DFT results

[r2SCAN] Sc₂Ru₅SnB₂ (P4/mbm): average interband dielectric loss factor ε″ over the 800–2500 nm band = 35
[r2SCAN] NaGdTiO₄ (P4/nmm): electron density-of-states effective mass = 2.1 m₀, effective density of states in the conduction band at room temperature = 7.4e+19 per cm³, energy difference from the first conduction band to the next with the same spin = 0.02 eV, effective mass of holes = 3.6 m₀, mdh* = 8.2 m₀, valence-band effective DOS at room temperature = 5.9e+20 per cm³
[HISS] aluminum antimonide (AlSb) (P4₂/mnm), lattice parameters set to GaSb values: calculated bandgap energy = 1.58 eV [lab value: unstrained AlSb (F-43m): band gap 1.65 eV (indirect)]
[r²SCAN+rVV10] cubic LaPt₂(100) on a cubic InP(100) substrate: shortest nearest-neighbor distance across the interface = 2.57 Å, interfacial dipole = -1.56 eV
[r²SCAN+U] SrLa2Mn2O7 (I4/mmm): N_4d(EF) of Sr in states/(eV·Sr atom) = 0.002, N_5d(EF) of La in states/(eV·La atom) = 0.006, N_4f(EF) of La in states/(eV·La atom) = 0.004, N_3d(EF) of Mn in states/(eV·Mn atom) = 0.24, N_2p(EF) of O in states/(eV·O atom) = 0.057
[r²SCAN+U] Y₂Cu₂O₅ (Pmmn): V/N = 13.9 A^3/atom [lab value: Y2Cu2O5 (Pna21): volume 13.05 Å³/atom (diffraction)]
[r2SCAN] Ag₂MnTi₂S₆ (P-31m): E_f = -1.02 eV per atom
[r2SCAN] Pd3InSn2 (Cmcm): free-carrier plasma energy without interband screening = 6.49 eV, lowest bare plasma energy over all polarisations = 5.35 eV, lowest plasmon excitation energy = 9.64 eV, −ε′/ε″ (633 nm) = 0.97, percentage of solar radiation absorbed by an opaque slab = 29 %